Simulation summary

Q: What does r2SCAN meta-GGA give for tetragonal Sr5ZnSn2N2 (space group P4/mmm)?
A: The volume is 26.3 Å³ per atom.

Q: What does PET-OMAD-S+D3(BJ) (machine-learned potential) give for orthorhombic BaCaZnBi2 (space group Cmc2_1)?
A: The volume is 30.1 Å³ per atom.

Q: What does r²SCAN+rVV10 give for hexagonal SnMoS2Se2 (space group P-6m2)?
A: The volume is 21.5 Å³ per atom.

Q: What does optB88-vdW give for AgPO3 (space group C2/m)?
A: The volume is 11.2 Å³ per atom.
In experiments on AgPO3 (P21/c), the volume is 13.24 Å³/atom (293 K, diffraction).

Task: estimate the MACE-MPA-0+D3(BJ) (machine-learned potential) result for tetragonal AuAlS2 (space group I-42d) (remark: doubtful: it relaxed to a cell whose proportions differ from the given one's by over 8%).
Answer: volume 20.5 Å³ per atom

Task: estimate the DFT (PBEsol) result for Lu4InTe3 (space group P2/c).
Answer: volume 26.9 Å³ per atom

Task: estimate the r2SCAN meta-GGA result for rhombohedral CaHfO3 (space group R-3).
Answer: volume 13.5 Å³ per atom

Task: estimate the r2SCAN meta-GGA result for tetragonal La2Rh3AuAs4 (space group P-4m2).
Answer: volume 19.3 Å³ per atom

Task: estimate the DFT (PBEsol) result for hexagonal La2PtSb2 (space group P6_3/mmc).
Answer: volume 28.2 Å³ per atom

Q: What does r²SCAN+rVV10 give for orthorhombic BaMn2O4 (space group Pbcm)?
A: The volume is 13.0 Å³ per atom.

Q: What does r2SCAN meta-GGA give for CaYCuZn (space group P4mm)?
A: The volume is 22.5 Å³ per atom.

Q: What does PET-OMat-S (machine-learned potential) give for RbInI2 (space group C2/c)?
A: The volume is 48.5 Å³ per atom.

Task: estimate the r²SCAN+rVV10 result for tetragonal Sr2CaSnO (space group P4/mmm).
Answer: volume 25.3 Å³ per atom

Q: What does r²SCAN+rVV10 give for cubic HgTe (space group Pa-3)?
A: The volume is 31.3 Å³ per atom.
In the lab, HgTe (F-43m) shows a volume of 34.01 Å³/atom (diffraction).

Task: estimate the r2SCAN meta-GGA result for tetragonal Rb2HgF4 (space group I4/mmm).
Answer: volume 20.6 Å³ per atom

Task: estimate the DFT-LDA result for MgCdHgTe3 (space group Cm).
Answer: volume 33.5 Å³ per atom

Q: What does MACE-MPA-0 (machine-learned potential) give for TaTiNb16 (space group C2/m)?
A: The volume is 18.2 Å³ per atom.

Q: What does DFT (PBEsol) give for monoclinic ScAlO3 (space group P2_1/m) (-3% biaxial strain in the (100) plane)?
A: The volume is 11.5 Å³ per atom.
When unstrained ScAlO3 (Pnma) is measured, the volume is 9.30 Å³/atom (293 K, diffraction).

Task: estimate the r²SCAN+rVV10 result for Tl2PaBr6 (space group P21/c).
Answer: volume 34.7 Å³ per atom

Task: estimate the r2SCAN meta-GGA result for monoclinic NaAgNpS3 (space group P2_1/m).
Answer: volume 23.9 Å³ per atom

Q: What does AM05 give for Ti4MoPd (space group P4/mmm)?
A: The volume is 15.5 Å³ per atom.

Task: estimate the revTPSS result for NbV2 (space group Fd-3m).
Answer: volume 14.9 Å³ per atom

Task: estimate the rev-vdW-DF2 result for orthorhombic InSbTe3 (space group Cmc2_1).
Answer: volume 32.6 Å³ per atom

Q: What does SevenNet-0 (machine-learned potential) give for tetragonal CoPtSi4 (space group P4/mmm) (at 3 GPa) (remark: doubtful: it relaxed to a cell whose proportions differ from the given one's by over 8%)?
A: The volume is 14.2 Å³ per atom.